DFT results

Task: estimate the DFT-r2SCAN result for La2Pt8Ge (space group Amm2).
Answer: energy above hull 0.0 meV/atom, cohesive energy 6.15 eV/atom, states at Fermi level 0.44 per eV per atom, unenhanced Sommerfeld coefficient 11.4 mJ/(mol K²), density 15.16 g/cm³ and formation energy with spin-orbit coupling -0.915 eV/atom

Task: estimate the r2SCAN+rVV10 result for Bi₃PtBa₂ (space group #69).
Answer: energy above hull 98 meV/atom, cohesive energy 3.81 eV/atom, states at Fermi level 0.51 per eV per atom, unenhanced Sommerfeld coefficient 7.20 mJ/(mol K²), density 8.58 g/cm³ and formation energy with spin-orbit coupling -0.757 eV/atom

Task: estimate the DFT-r2SCAN result for Zn₁₀LaCa (space group #47).
Answer: energy above hull 1 meV/atom, cohesive energy 2.04 eV/atom, states at Fermi level 0.33 per eV per atom, unenhanced Sommerfeld coefficient 9.4 mJ/(mol K²) and density 6.60 g/cm³

Q: What does DFT-r2SCAN give for AuCu (space group #51)?
A: The energy above hull is 0.0 meV/atom, the cohesive energy is 3.71 eV/atom, the states at Fermi level is 0.30 per eV per atom, the unenhanced Sommerfeld coefficient is 1.40 mJ/(mol K²), the density is 14.87 g/cm³ and the formation energy with spin-orbit coupling is -0.065 eV/atom.
As measured, AuCu (tetra-auricupride, P4/mmm) has a density of 15.03 g/cm³. As measured, AuCu (P4/mmm) has a formation enthalpy of -17.99 kJ/mol (320 K, liquid tin solution calorimetry).

Q: What does DFT-r2SCAN give for FeCoSn2 (space group P2/m)?
A: The energy above hull is 178 meV/atom, the cohesive energy is 3.91 eV/atom, the states at Fermi level is 0.38 per eV per atom, the unenhanced Sommerfeld coefficient is 3.52 mJ/(mol K²), the density is 8.26 g/cm³ and the formation energy with spin-orbit coupling is 0.070 eV/atom.

Task: estimate the DFT-r2SCAN result for CoWNb (space group #70).
Answer: energy above hull 107 meV/atom, cohesive energy 6.36 eV/atom, states at Fermi level 1.05 per eV per atom, unenhanced Sommerfeld coefficient 7.44 mJ/(mol K²), density 12.7 g/cm³ and formation energy with spin-orbit coupling 0.023 eV/atom

Task: estimate the DFT-r2SCAN result for GaMg₂SrGe (space group #107).
Answer: energy above hull 0.0 meV/atom, cohesive energy 2.87 eV/atom, states at Fermi level 0.26 per eV per atom, unenhanced Sommerfeld coefficient 3.00 mJ/(mol K²) and density 3.93 g/cm³

Task: estimate the DFT-r2SCAN result for CuPt₂Sr₂ (space group #71).
Answer: energy above hull 0.0 meV/atom, cohesive energy 4.49 eV/atom, states at Fermi level 0.31 per eV per atom, unenhanced Sommerfeld coefficient 3.65 mJ/(mol K²), density 9.20 g/cm³ and formation energy with spin-orbit coupling -0.692 eV/atom

Task: estimate the DFT-r2SCAN result for SnInCu (space group #216).
Answer: energy above hull 26 meV/atom, cohesive energy 3.20 eV/atom, states at Fermi level 0.34 per eV per atom, unenhanced Sommerfeld coefficient 2.40 mJ/(mol K²), density 7.71 g/cm³ and formation energy with spin-orbit coupling -0.015 eV/atom

Task: estimate the DFT-r2SCAN result for ZnCu₅Mg₂ (space group #123).
Answer: energy above hull 81 meV/atom, cohesive energy 3.10 eV/atom, states at Fermi level 0.28 per eV per atom, unenhanced Sommerfeld coefficient 5.28 mJ/(mol K²) and density 6.77 g/cm³

Task: estimate the DFT-r2SCAN result for Co₅Hf₄Sc (space group #123).
Answer: energy above hull 3 meV/atom, cohesive energy 5.72 eV/atom, states at Fermi level 0.36 per eV per atom, unenhanced Sommerfeld coefficient 8.6 mJ/(mol K²), density 11.02 g/cm³ and formation energy with spin-orbit coupling -0.413 eV/atom

Q: What does DFT-r2SCAN give for Mn₅Si₃ (space group #107)?
A: The energy above hull is 139 meV/atom, the cohesive energy is 4.01 eV/atom, the states at Fermi level is 0.61 per eV per atom, the unenhanced Sommerfeld coefficient is 11.60 mJ/(mol K²) and the density is 6.21 g/cm³.
In the lab, Mn5Si3 (P63/mcm) shows a density of 6.02 g/cm³ (X-ray).

Task: estimate the DFT-r2SCAN result for IrRh₄V (space group #65).
Answer: energy above hull 0.0 meV/atom, cohesive energy 5.92 eV/atom, states at Fermi level 0.62 per eV per atom, unenhanced Sommerfeld coefficient 8.70 mJ/(mol K²), density 13.3 g/cm³ and formation energy with spin-orbit coupling -0.328 eV/atom

Task: estimate the DFT-r2SCAN result for Ba2Pt4Ga3Sb (space group P-4m2).
Answer: energy above hull 51 meV/atom, cohesive energy 4.66 eV/atom, states at Fermi level 0.36 per eV per atom, unenhanced Sommerfeld coefficient 8.5 mJ/(mol K²), density 10.57 g/cm³ and formation energy with spin-orbit coupling -0.847 eV/atom

Q: What does DFT-r2SCAN give for Rh₂Y₃ (space group #127)?
A: The energy above hull is 50 meV/atom, the cohesive energy is 5.36 eV/atom, the states at Fermi level is 0.58 per eV per atom, the unenhanced Sommerfeld coefficient is 6.90 mJ/(mol K²) and the density is 6.88 g/cm³.

Task: estimate the DFT-r2SCAN result for NiCu2Zn5 (space group I4/mmm).
Answer: energy above hull 28 meV/atom, cohesive energy 2.61 eV/atom, states at Fermi level 0.30 per eV per atom, unenhanced Sommerfeld coefficient 5.68 mJ/(mol K²) and density 8.51 g/cm³

Task: estimate the DFT-r2SCAN result for Au₂La₁₃ (space group #2).
Answer: energy above hull 36 meV/atom, cohesive energy 4.08 eV/atom, states at Fermi level 1.21 per eV per atom, unenhanced Sommerfeld coefficient 42.8 mJ/(mol K²), density 6.97 g/cm³ and formation energy with spin-orbit coupling -0.222 eV/atom

Task: estimate the DFT-r2SCAN result for BaIr2BP (space group I4mm).
Answer: energy above hull 0.0 meV/atom, cohesive energy 5.98 eV/atom, states at Fermi level 0.23 per eV per atom, unenhanced Sommerfeld coefficient 2.75 mJ/(mol K²), density 9.99 g/cm³ and formation energy with spin-orbit coupling -0.792 eV/atom

Q: What does DFT-r2SCAN give for CoFe₆V (space group #123)?
A: The energy above hull is 14 meV/atom, the cohesive energy is 4.78 eV/atom, the states at Fermi level is 0.36 per eV per atom, the unenhanced Sommerfeld coefficient is 6.88 mJ/(mol K²) and the density is 7.85 g/cm³.

Q: What does DFT-r2SCAN give for Al₁₇Mg₂ (space group #166)?
A: The energy above hull is 104 meV/atom, the cohesive energy is 3.29 eV/atom, the states at Fermi level is 0.39 per eV per atom, the unenhanced Sommerfeld coefficient is 17.5 mJ/(mol K²) and the density is 2.49 g/cm³.

Task: estimate the DFT-r2SCAN result for hcp Fe.
Answer: energy above hull 168 meV/atom, cohesive energy 4.50 eV/atom, states at Fermi level 1.04 per eV per atom, unenhanced Sommerfeld coefficient 2.44 mJ/(mol K²) and density 7.62 g/cm³
In experiments on it, the density is 8.28 g/cm³ (ϵ (hcp), 300 K, high-pressure phase, extrapolated to zero pressure). In experiments on Fe (Im-3m), the cohesive energy is 4.28 eV per atom (0 K). In experiments on Fe (phase not stated), the Sommerfeld coefficient is 5 mJ/(mol K²) (1 to 20 K).

Task: estimate the DFT-r2SCAN result for SnNi₃Ca₂Ge (space group #51).
Answer: energy above hull 26 meV/atom, cohesive energy 4.07 eV/atom, states at Fermi level 0.53 per eV per atom, unenhanced Sommerfeld coefficient 8.75 mJ/(mol K²), density 5.55 g/cm³ and formation energy with spin-orbit coupling -0.457 eV/atom

Task: estimate the DFT-r2SCAN result for Zn₃NbHf₄ (space group #123).
Answer: energy above hull 41 meV/atom, cohesive energy 4.70 eV/atom, states at Fermi level 0.81 per eV per atom, unenhanced Sommerfeld coefficient 15.20 mJ/(mol K²), density 11.33 g/cm³ and formation energy with spin-orbit coupling -0.160 eV/atom

Task: estimate the DFT-r2SCAN result for Ga₂Sc₆CN (space group #225).
Answer: energy above hull 0.0 meV/atom, cohesive energy 5.27 eV/atom, states at Fermi level 0.35 per eV per atom, unenhanced Sommerfeld coefficient 8.3 mJ/(mol K²) and density 4.20 g/cm³

Q: What does DFT-r2SCAN give for SrIrPt (space group Imma)?
A: The energy above hull is 23 meV/atom, the cohesive energy is 5.51 eV/atom, the states at Fermi level is 0.50 per eV per atom, the unenhanced Sommerfeld coefficient is 3.51 mJ/(mol K²), the density is 13.56 g/cm³ and the formation energy with spin-orbit coupling is -0.622 eV/atom.

Task: estimate the DFT-r2SCAN result for LiPuIr (space group P4/nmm).
Answer: energy above hull 0.0 meV/atom, cohesive energy 4.47 eV/atom, states at Fermi level 0.82 per eV per atom, unenhanced Sommerfeld coefficient 5.82 mJ/(mol K²), density 12.84 g/cm³ and formation energy with spin-orbit coupling -0.504 eV/atom

Q: What does DFT-r2SCAN give for InAu₃Y (space group #59)?
A: The energy above hull is 73 meV/atom, the cohesive energy is 3.97 eV/atom, the states at Fermi level is 0.36 per eV per atom, the unenhanced Sommerfeld coefficient is 4.25 mJ/(mol K²), the density is 12.53 g/cm³ and the formation energy with spin-orbit coupling is -0.623 eV/atom.

Q: What does r2SCAN+rVV10 give for Bi₂Sn₃In₄ (space group #12)?
A: The energy above hull is 81 meV/atom, the cohesive energy is 2.83 eV/atom, the states at Fermi level is 0.48 per eV per atom, the unenhanced Sommerfeld coefficient is 10.17 mJ/(mol K²), the density is 7.97 g/cm³ and the formation energy with spin-orbit coupling is 0.062 eV/atom.

Task: estimate the r2SCAN+U+rVV10 result for CrTl₄Br₇ (space group #12).
Answer: energy above hull 58 meV/atom, states at Fermi level 0.16 per eV per atom, unenhanced Sommerfeld coefficient 4.6 mJ/(mol K²), density 6.27 g/cm³ and formation energy with spin-orbit coupling -0.861 eV/atom

Q: What does DFT-r2SCAN give for Rh₂MgSr₃O₉ (space group #164)?
A: The energy above hull is 0.0 meV/atom, the cohesive energy is 4.99 eV/atom, the states at Fermi level is 0.21 per eV per atom, the unenhanced Sommerfeld coefficient is 7.5 mJ/(mol K²) and the density is 5.81 g/cm³.

Q: What does DFT-r2SCAN give for Ca₃Sr₇Ba₂ (space group #10)?
A: The energy above hull is 58 meV/atom, the cohesive energy is 1.86 eV/atom, the states at Fermi level is 0.64 per eV per atom, the unenhanced Sommerfeld coefficient is 18.2 mJ/(mol K²) and the density is 2.48 g/cm³.

Q: What does DFT-r2SCAN give for Al₃RhSc₄ (space group #123)?
A: The energy above hull is 28 meV/atom, the cohesive energy is 4.66 eV/atom, the states at Fermi level is 0.43 per eV per atom, the unenhanced Sommerfeld coefficient is 8.08 mJ/(mol K²) and the density is 4.07 g/cm³.